Simulation summary

Zn₂NCl(210) slab (space group Pna2₁, orthorhombic) by DFT-r2SCAN -> surface energy γ 0.76 J m-2
CaSi(BO₃)₂ (space group R3̄, rhombohedral), N dopant on an O site (N_O), in the growth that favours it most by r2SCAN with HSE06 band edges -> defect formation energy at the valence band maximum (q = +1) 1.25 eV, defect formation energy at the valence band maximum (q = 0) 2.68 eV, defect formation energy at the valence band maximum (q = -1) 6.22 eV
Y₃Ge₅/AlAs (001) interface by DFT-r2SCAN -> interface energy -0.16 J m-2
AlNbO₄ (aluminium niobate) (space group I4₁md, tetragonal) by DFT-r2SCAN -> E_above_hull 58 meV atom⁻¹, cohesive energy E_c 6.60 eV atom⁻¹, ρ 4.93 g/cm³
Nb₃Cu₄Si₄ (space group Immm, orthorhombic) by DFT-r2SCAN -> Nb 4d contribution to N(E_F) in states per eV per Nb atom 0.88, Cu 3d contribution to N(E_F) in states per eV per Cu atom 0.081, Si 3p contribution to N(E_F) in states per eV per Si atom 0.093
ZrTaC₂ (space group R3̄m, rhombohedral) by r2SCAN+rVV10 -> shear modulus G 212 GPa, elastic modulus 511 GPa
ordered Sc₀.₇₅Ga₀.₂₅N (space group Cmmm, orthorhombic), -1.5% biaxial strain in the (010) plane, other dimensions held by DFT-PBEsol -> minimum optical phonon frequency ω_min at the Γ point (imaginary modes negative) 98.61 1/cm
Ti₃MoPb₂ (space group Cmmm, orthorhombic) by WC -> electronic density of states near the Fermi level (within about 0.2 eV) 0.808 states/eV per atom
Na₂Tl₃Br₅ (space group C2/m, monoclinic) by MACE-MPA-0 (machine-learned potential) (remark: without LO-TO splitting) -> highest-frequency Γ mode without LO–TO splitting 143 1/cm
Ba4Zn2AsP3 (space group Cm) by DFT-r2SCAN -> conduction-band effective mass 0.48 m₀
MgFe2Rh4Al (space group P4/mmm) by DFT-r2SCAN -> net magnetic moment μ 1.13 μB per atom
BaLa₃Au₄ (space group Pm, monoclinic) by DFT-r2SCAN -> average QTAIM charge of Ba 1.17 e, average QTAIM charge of La 1.47 e, average QTAIM charge of Au -1.40 e
Ti5MoAl2C4 (space group P3m1) by DFT-PBEsol -> minimum optical phonon frequency ω_min at the Γ point (imaginary modes negative) 75.32 1/cm, phonon resistivity ρ_ph perpendicular to c at T = 300 K 27.23 μΩ cm, phonon-limited electrical resistivity ρ_c at 300 K 165.0 μΩ cm, e-ph coupling constant 0.211, conduction-electron mean free path at 300 K 9.762 nm
A15 V₃Ir, -3% uniaxial strain along [001] by BEEF-vdW -> V/N 13.5 A^3/atom [experiment: unstrained V3Ir (Pm-3n): volume 13.70 Å³/atom (diffraction)]
Ta₂Pd₃Se₈ (space group Pbam, orthorhombic) by DFT-r2SCAN -> electric field gradient V_zz at Ta -17.3 ×10²¹ V/m², EFG asymmetry parameter η at the Ta site 0.34, unsigned quadrupole coupling constant (QCC) of Ta 1329 MHz, highest nuclear quadrupole resonance frequency of tantalum 281 MHz
ZrSnF6 (space group P2/c) by r2SCAN+rVV10 -> energy separation to the next conduction band at the CBM 0.27 eV, smallest energy separation to the next band among states near the valence band maximum 0.43 eV, m_h* along the lightest direction 1.03 m₀, hole effective mass in the heaviest direction 2.64 m₀, absolute VBM offset between spin channels 0.00 eV, separation ΔE between the top valence band and the next lower band at the hole band edge 0.65 eV
Fe₄AgAl₅(101) slab (space group P4/mmm, tetragonal), Fe-terminated, with Al beneath by DFT-r2SCAN -> surface energy γ 1.94 J m-2
Ca₂Ir₂Ge₂C (space group C2/m, monoclinic) by DFT-r2SCAN -> closest Ir–C contact distance 1.85 Å, closest Ir–Ge contact distance 2.49 Å, closest Ca–C contact distance 2.70 Å
Ti2TeSe3 (space group Pm) by r2SCAN+rVV10 -> 4p-projected electron count per Se site in the occupied bands 4.5, centroid of the occupied Se 4p PDOS (E_F = 0) -3.21 eV
HfGe/Si (100) interface by DFT-r2SCAN -> interface energy 0.88 J m-2
PdAg₄Au₇ (space group P1̄, triclinic) by DFT-r2SCAN (remark: metallic, and in good metals electrons carry most of the heat) -> ratio of bulk modulus to shear modulus 4.54, P-wave velocity V_P 3.41 km s⁻¹, shear wave velocity 1.40 km s⁻¹, mean sound speed 1.59 km s⁻¹, Debye temp. 183 K, minimum lattice thermal conductivity 0.52 W m-1 K-1
Ti₉O₁₇ (space group C2/m, monoclinic) by DFT-r2SCAN -> ρ 4.00 g/cm³, ΔE vs. competing phases 25 meV atom⁻¹, cohesive energy E_c 6.75 eV atom⁻¹, DOS(E_F) 0.20 per eV per atom
Ba2Mn2As2O (space group C2/m) by r2SCAN and PBEsol+U -> static ε_r 18.9
Ba₂HfSe₄ (space group I4/mmm, tetragonal) by DFT-PBEsol -> minimum optical phonon frequency ω_min at the Γ point (imaginary modes negative) -31.95 1/cm
Fe₄₈Y₁₉Co₁₇Ga₁₆ metallic glass (at.%) by DFT-r2SCAN (remark: a learned potential made the glass) -> mass density 6.812 g/cm³, ΔE_form -0.069 eV atom⁻¹
B-type pentoxide-structured Ta₂O₅ (111) with a Ta (110) overlayer by r2SCAN+rVV10 (remark: this method failed a lab check: a work of adhesion's change between two substrates) -> ideal work of separation (W_sep) 2.34 J m-2, interfacial work of adhesion (bounded above by 2γ of the metal) 2.34 J m-2, Young's contact angle 101 deg
WSb2O6 (space group P-1), electrons by r2SCAN with spin–orbit coupling -> thermopower S with 1e+18 carriers/cm³ at 300 K -530 uV/K, thermopower S with 1e+19 carriers/cm³ at 300 K -332 uV/K, thermopower S with 1e+20 carriers/cm³ at 300 K -137 uV/K, thermopower S with 1e+21 carriers/cm³ at 300 K -17 uV/K
CaMn(SeO₄)₂ (space group I4̄m2, tetragonal) by r2SCAN+U and HSE06 -> strongest IR peak position 833 1/cm, maximum IR mode intensity 1926 km/mol, summed IR intensity ΣI_IR 5777 km/mol, frequency of the highest polar LO mode 964 1/cm
K₂MgThTe₄ (space group P2/m, monoclinic) by r2SCAN+rVV10 -> E_above_hull 31 meV atom⁻¹, cohesive energy E_c 3.83 eV atom⁻¹, ρ 4.99 g/cm³, formation energy with SOC -1.325 eV atom⁻¹
Tl₂CdSiTe₄ (space group I4̄2m, tetragonal) by r2SCAN+rVV10 -> m_e* (∥ ab) 0.43 m₀, effective mass of electrons along the crystallographic c axis 0.90 m₀
tetragonal LiOH (001)/rock-salt NaH (100) heterostructure, fit 2 by r2SCAN+rVV10 with HSE06 band edges -> valence-band edge of the film above that of the substrate -2.11 eV, conduction-band edge of the film above that of the substrate -0.814 eV
CsCl-type HfCo by r2SCAN+rVV10 -> Hf spin magnetic moment m_s 0.18 μB, Co spin magnetic moment m_s 1.42 μB